DFT results

Ir2FeGa (Fm-3m) by DFT-r2SCAN → bare intraband plasma frequency ħω_p 4.42 eV, position of the lowest plasmon resonance 21.04 eV, opaque-surface solar absorptance α_sol 48 %, T_lum (film thickness 10 nm) 16 %, average interband contribution to Im(ε) in the 800–2500 nm range 15
orthorhombic SrCaZnSb₂ (strontium calcium zinc antimonide) (Cmc2₁) by HSE06+SOC → S (undoped, 600 K) -41 μV/K, S (undoped, 900 K) -47 μV/K
orthorhombic KSrTiF₆ (potassium strontium titanium fluoride) (Imma) by r2SCAN+U → total magnetic moment per atom 0.11 μB/atom
Rh4In3Ga (P4/mmm), pair: Ga In by a learned potential → lowest energy to swap two atoms with a machine-learned force field (MLFF-optimized cells, not reoptimized by DFT) 0.31 eV, machine-learned potential energy difference, lowest competing ordering minus the given structure, in cells relaxed by that potential and not by DFT (smallest cells, or any size if clearly below that structure) 9 meV atom⁻¹
tetragonal MgHgSi₂As₄ (I4̄), (110)-oriented surface, outermost layer As, subsurface MgSi, from the bulk band edges by DFT-HSE06 → E_vac − E_VBM 5.31 eV
tetragonal SrNi₂P₂ (strontium nickel phosphide) (I4/mmm) by RPA@r2SCAN → ΔHf -0.75 eV atom⁻¹
rhombohedral La₂MgNiO₆ (lanthanum magnesium nickel oxide) (R3̄), Zr dopant on a La site by DFT-HSE06 (remark: further charges may be stable) → trap level Et − Ev (+/0) 1.37 eV, trap depth Ec − Et (+/0) 1.30 eV
tetragonal Y₂Pt₄InSi₃ (yttrium platinum indium silicide) (P4̄m2) by DFT-r2SCAN → shear modulus G 36.2 GPa, Young's modulus 101 GPa, Poisson's ratio 0.39, mass density 10.6 g cm⁻³, bulk modulus of elasticity 148 GPa, elastic anisotropy (universal index) 1.4
monoclinic Sr₂GeS₈O₂₈ (P2₁/c) by DFT-r2SCAN → second-order elastic constant C11 42.5 GPa, second-order elastic constant C12 13.7 GPa, second-order elastic constant C13 11.6 GPa, second-order elastic constant C22 46.3 GPa, second-order elastic constant C23 17.2 GPa, second-order elastic constant C33 46.5 GPa
orthorhombic Ag₂Si₂O₅ (Pbcn), free carriers (electrons) by r2SCAN+SOC → S at carrier concentration 1e+18 cm⁻³ and T = 300 K -433 μV/K, S at carrier concentration 1e+19 cm⁻³ and T = 300 K -240 μV/K, S at carrier concentration 1e+20 cm⁻³ and T = 300 K -84 μV/K, S at carrier concentration 1e+21 cm⁻³ and T = 300 K -21 μV/K
monoclinic Na₃BO₃ (P2₁/c), (012)-oriented surface by DFT-r2SCAN → surface formation energy 0.62 J/m2
rhombohedral Mg₄ZnSe₅ (magnesium zinc selenide) (R3m), Pr dopant on a Zn site by DFT-HSE06 (remark: further charges may be stable; 4f levels left out) → trap level Et − Ev (+/0) 2.99 eV, trap depth Ec − Et (+/0) 0.05 eV
Sc2O2S (P63/mmc) by DFT-r2SCAN → Pugh ratio (K/G) 2.01, P-wave velocity VP 8.14 km s⁻¹, transverse elastic wave velocity vt 4.45 km s⁻¹, average sound speed v_avg 4.96 km s⁻¹, θD 620 K, glass limit of κ_lat 1.7 W/(m·K)
K3Cu3P2 (R-3m) by DFT-HSE06 → calculated Eg^dir 2.09 eV
B1 LiF by r2SCAN+rVV10 → calculated VBM–CBM gap 10.38 eV; vs measured: band gap = 13.6 eV (direct, at zone centre)
tetragonal ZrSnTe (zirconium tin telluride) (P4/nmm) by r2SCAN+SOC (remark: The undoped crystal's own electrons and holes change the coefficient by 10 μV/K or more up to 10²⁰ per cm³ at 300 K, up to 10²¹ at 600 K and up to 10²¹ at 900 K, and the second set's often at heavier doping and lower temperature too. Those values hang on the overlap, and on giving electrons and holes the same relaxation time. r2SCAN can close a real gap. HSE06 gives these bands no gap) → Sa (undoped, 300 K) 9 μV/K, Sa (undoped, 600 K) 19 μV/K, Sa (undoped, 900 K) 26 μV/K, intrinsic Seebeck coefficient along the c axis at room temperature -38 μV/K, intrinsic Seebeck coefficient along the c axis at 600 K -27 μV/K, intrinsic Seebeck coefficient along the c axis at 900 K -18 μV/K
Ca3Pd7P2 (Cmmm) by DFT-r2SCAN → average partial charge on calcium by Bader partitioning 1.41 e, average partial charge on palladium by Bader partitioning -0.53 e, average partial charge on phosphorus by Bader partitioning -0.27 e
tetragonal NaPuMoO₄(SO₄) (I4̄) by DFT-r2SCAN → electron DOS mass mde 2.3 m0, electron effective density of states (Nc) at room temperature 8.7e+19 per cm³, energy separation to the next conduction band of the same spin 0.23 eV, energy of the opposite-spin conduction band minimum above the CBM 0.72 eV, hole effective mass 38 m0, mh* (DOS) 17 m0
LaAu2Sn (Fm-3m) by DFT-r2SCAN (remark: metallic, and in good metals electrons carry most of the heat) → Pugh ratio (K/G) 5.40, P-wave velocity VP 3.05 km s⁻¹, transverse elastic wave velocity vt 1.17 km s⁻¹, average sound speed v_avg 1.33 km s⁻¹, θD 138 K, glass limit of κ_lat 0.37 W/(m·K)
tetragonal intermetallic CoIn₂ (P4/mmm) by PET-OMat-S (machine-learned potential) → lowest zone-centre optic mode frequency (negative when imaginary) 72.98 cm^-1
tetragonal Zr₂MoB₂ (zirconium molybdenum boride) (P4/mbm) by DFT-r2SCAN → ΔHf -0.61 eV atom⁻¹
monoclinic intermetallic Y₃Zn₄Sn₂ (C2/m) by DFT-r2SCAN → ε″ (interband, 3 eV) 13, ε″ (interband, 5 eV) 8.9
PbNdInCl6 (P-31c) by r2SCAN+rVV10 shifted to the HSE06 gap → long-wavelength index of refraction 1.91, optical permittivity ε_opt 3.64, n(589 nm) 1.97, long-wavelength Δn 0.051, Δn(589 nm) 0.055, Abbe value 19
orthorhombic ε-Ga₂O₃ by r2SCAN shifted to the HSE06 gap → long-wavelength index of refraction 1.89, optical permittivity ε_opt 3.56, n(589 nm) 1.92, long-wavelength Δn 0.024, Δn(589 nm) 0.023, Abbe value 44; vs measured: Ga2O3 (C2/m): electronic permittivity = 3.7 (from n squared); Ga2O3 (Pna21): refractive index = 1.94 (film, 185 nm, at 633 nm, spectroscopic ellipsometry)
tetragonal Li₂Bi₂O₂SSe (P4mm) by TASK → electron effective mass 0.29 m0
hexagonal intermetallic ScTiNi₄Ga₂ (P6̄m2) by DFT-r2SCAN → Ni–Ga nearest-neighbor distance 2.40 Å, Ti–Ni nearest-neighbor distance 2.53 Å, Sc–Ni nearest-neighbor distance 2.70 Å
tetragonal InAlP₂ (indium aluminum phosphide) (P4̄m2), interstitial P by r2SCAN with HSE06 band edges → zero-phonon line for electron capture in charge state +1 1.23 eV, relaxation energy E_rel (electron capture, initial charge +1) 1.10 eV
Sc5Ir4In (P4/mmm) by DFT-r2SCAN → real part of the dielectric function at 633 nm -5.3, optical dielectric constant (imaginary part, 633 nm) 14
orthorhombic LaV₃O₉ (lanthanum vanadium oxide) (C222₁), free holes by HSE06+SOC → S at carrier concentration 1e+18 cm⁻³ and T = 900 K 781 μV/K, S at carrier concentration 1e+19 cm⁻³ and T = 900 K 583 μV/K, S at carrier concentration 1e+20 cm⁻³ and T = 900 K 384 μV/K, S at carrier concentration 1e+21 cm⁻³ and T = 900 K 182 μV/K
rhombohedral La₂CuNiO₆ (lanthanum copper nickel oxide) (R3̄) by r2SCAN+U → ΔHf -2.36 eV atom⁻¹
tetragonal CsRbCaI₄ (cesium rubidium calcium iodide) (I4mm) by rSCAN → ΔHf -1.89 eV atom⁻¹
triclinic Sc₂Al₃SiGe (P1̄), (001) biaxial strain, ε = +4.5% by DFT-r2SCAN → volume per atom 18.4 Å^3/atom